Computed values

Li6Be3(BO3)4 in P-1, no. 2 / r2SCAN meta-GGA / atomic volume: 8.5 Å³/atom [experiment: volume = 8.62 Å³/atom (293 K, diffraction)]
Rh5Zn4In in P4/mmm / r2SCAN meta-GGA / (ρλ)_max (worst transport axis): 14.0 ×10⁻¹⁶ Ω m²
Li2NiP2 in P4/mbm, no. 127 / r2SCAN meta-GGA / plasma energy ħω_p: 3.74 eV / Fermi-surface rms average of vF: 4.96 ×10⁵ m/s / ρλ: 18.1 ×10⁻¹⁶ Ω m² / ωp,min: 3.08 eV / maximum plasma frequency: 4.04 eV / best-axis ρλ: 15.7 ×10⁻¹⁶ Ω m²
Ba3TiTa4O15 in Pc, no. 7 / r2SCAN meta-GGA / electron density-of-states effective mass: 2.7 m_0 / conduction band effective density of states Nc at 300 K: 1.1e+20 per cm³ / energy of the next conduction band above the lowest one: 0.00 eV / effective hole mass: 3.3 m_0 / mdh*: 5.7 m_0 / VB effective density of states at 300 K: 3.4e+20 per cm³
Ca2Ir2ZnIn3 in Cm, no. 8 / r2SCAN meta-GGA / Ca 3d PDOS at EF (states/eV/Ca atom): 0.28 / Ir 5d PDOS at EF (states/eV/Ir atom): 0.50 / Zn 3d PDOS at EF (states/eV/Zn atom): 0.014 / In 5s PDOS at EF (states/eV/In atom): 0.057 / In 5p PDOS at EF (states/eV/In atom): 0.46
C14H20O2 in P2_1/c, no. 14 / r2SCAN+rVV10 / first-neighbor distance r(C–H): 1.08 Å / first-neighbor distance r(C–O): 1.23 Å / shortest C–C distance: 1.35 Å
Hf5Si in R32, no. 155 / GGA-PBEsol / lowest q = 0 optical phonon frequency ν_opt (minus sign if imaginary): 54.78 cm⁻¹
Ca4Pd2Ga3 in C2/m, no. 12 / r2SCAN meta-GGA / first-neighbor distance r(Pd–Ga): 2.59 Å / first-neighbor distance r(Ca–Pd): 2.91 Å
MgMoSn4 in I4/mcm, no. 140 / r2SCAN meta-GGA / average Bader charge of Mg: 1.55 e / average Bader charge of Mo: -0.40 e / average Bader charge of Sn: -0.29 e
La2Al3Ge4 in Cmce, no. 64, (010) facet, La-terminated, with Ge beneath / r2SCAN meta-GGA / work function φ: 2.05 eV
La4AuAl3 in P4/mmm / r2SCAN meta-GGA / CIELAB lightness L*: 82 / CIELAB red-green coordinate a*: 2 / CIE b*: -2 / C*: 3
C13H14N2O6S in P-1, no. 2 / r2SCAN+rVV10 / first-neighbor distance r(H–O): 1.01 Å / first-neighbor distance r(H–N): 1.03 Å / first-neighbor distance r(C–H): 1.08 Å / first-neighbor distance r(C–O): 1.25 Å / shortest C–C distance: 1.38 Å / first-neighbor distance r(O–S): 1.47 Å
Sc4RhAg2In in R-3m, no. 166 / r2SCAN meta-GGA / n(Sc 3d) per atom summed over filled states: 1.8 / band center ε_3d − EF of occupied Sc states: -1.94 eV / n(Rh 4d) per atom summed over filled states: 8.4 / band center ε_4d − EF of occupied Rh states: -2.74 eV / n(Ag 4d) per atom summed over filled states: 9.7 / band center ε_4d − EF of occupied Ag states: -5.47 eV
Cr4Se3S3 in R3, at 600 K / r2SCAN meta-GGA / a-axis phonon thermal conductivity κph: 4.9 W/(m·K) / κL,b: 4.9 W/(m·K) / κph ∥ c: 3.3 W/(m·K)
Ag2PbTiS2Se2 in C2, no. 5 / PET-MAD-S 1.6 (machine-learned potential) / lowest q = 0 optical phonon frequency ν_opt (minus sign if imaginary): 29.27 cm⁻¹
PNF2 in Cmc2_1, no. 36, F vacancy (V_F) / r2SCAN+rVV10 with HSE06 band edges (remark: further charges may be stable) / emission linewidth at 300 K for hole capture by the -1 charge state: 0.82 eV
non-crystalline 67.9In2O3–10.7Ga2O3–21.4SnO2 (mol%) / r2SCAN with HSE06's shift (remark: a learned potential made the glass) / real part of the refractive index at 633 nm: 2.113
C14H13N3O4S2 in P-1, no. 2 / r2SCAN+rVV10 / energy above the hull (EAH): 244 meV per atom / cohesive energy per atom: 4.94 eV/atom / ρ_calc: 1.67 g/cm³
amorphous Si21S58Se21 / r2SCAN+rVV10 (remark: a learned potential made the glass; this method failed its lab check; its conductivities tend to be low) / κAF at 100 K: 0.132 W/(m·K) / κAF at 150 K: 0.146 W/(m·K) / κAF at 200 K: 0.154 W/(m·K) / κAF at 250 K: 0.160 W/(m·K) / κAF at 400 K: 0.168 W/(m·K) / κAF at 500 K: 0.170 W/(m·K)
Na2TlTiBr6 in P1, no. 1 / HSE06 hybrid DFT / theoretical bandgap energy: 2.46 eV
orthorhombic CaGe2O5 / r2SCAN meta-GGA / net magnetic moment μ: 0.00 μB per atom
FeNiB2 in Amm2, no. 38 / r2SCAN meta-GGA / elastic constant C11: 461 GPa / elastic constant C12: 190 GPa / elastic constant C13: 174 GPa / elastic constant C22: 376 GPa / elastic constant C23: 155 GPa / elastic constant C33: 499 GPa
Ti2Pt2AlSb in I-42d, no. 122 / r2SCAN meta-GGA (remark: without LO-TO splitting) / highest optical phonon frequency at Γ: 341 cm⁻¹
NiCu in R-3m, (10-11) surface, ending in Cu over Ni / r2SCAN meta-GGA / magnetization integrated within the sphere around each topmost Ni atom: 0.77 Bohr magnetons
Y3RhAg2 in P-3m1, no. 164 / r2SCAN meta-GGA / mean Y Bader volume: 16.2 Å³ / mean Rh Bader volume: 30.9 Å³ / mean Ag Bader volume: 27.4 Å³
BaS3 in Cmcm / HSE06 hybrid DFT / theoretical bandgap energy: 1.92 eV [experiment: BaS3 (P-421m): band gap = 2.51 eV (nanostructure, diffuse reflectance)]
Al2V4O9 in C2/c, no. 15, (001) facet, V-terminated, with 3 O beneath / r2SCAN+U / outward displacement of the outermost V atoms relative to the slab centre: -0.48 Å
MoCoZn2 in P4mm, no. 99 / r2SCAN meta-GGA / net magnetic moment μ: 0.00 μB per atom
C10H8AgClN2 in C2/c / r2SCAN+rVV10 / atomic volume: 10.1 Å³/atom [experiment: volume = 10.40 Å³/atom (298 K, diffraction)]
Ga2AlN3 in P3m1, +3% uniaxial strain along [0001] / r2SCAN meta-GGA / lowest q = 0 optical phonon frequency ν_opt (minus sign if imaginary): 129.7 cm⁻¹ / mean phonon thermal conductivity κph at a temperature of 300 K: 122.2 W/(m·K) / κ_lat ⊥ c at 300 K: 137.8 W/(m·K) / lattice thermal conductivity in the c direction at 300 K: 91.07 W/(m·K) / directionally averaged lattice thermal conductivity at 300 K without isotope scattering: 134.5 W/(m·K)
Hg4As3P5 in P1 / r2SCAN+rVV10 / lattice thermal conductivity κa at 300 K from r2SCAN BTE calculations: 1.16 W/(m·K) / κph(300 K) parallel to b from the Peierls–Boltzmann equation at the r²SCAN level: 1.17 W/(m·K) / r2SCAN BTE lattice thermal conductivity along c at 300 K: 1.54 W/(m·K) / phonon MFP at 50% of cumulative κL at 300 K from the Boltzmann transport equation with r2SCAN: 27.8 nm / isotopically pure average lattice thermal conductivity at 300 K (r2SCAN, BTE): 1.30 W/(m·K) / Γ_4ph/Γ_total of heat-carrying phonons at 300 K (r2SCAN, BTE): 17.7 %
Ti4Mo in I4/m, no. 87, double counting: fixed, bands: r2scan, kelvin: 600 / r2SCAN+DMFT at 600 K with a fixed double counting, paramagnetic / DMFT spectral gap in the paramagnetic state: 0.0 eV / DFT+DMFT mass enhancement factor: 1.16 / largest long-lived local moment along one axis in paramagnetic DMFT: 0.17 Bohr magnetons / largest DMFT instantaneous on-site magnetic moment (z component): 1.69 Bohr magnetons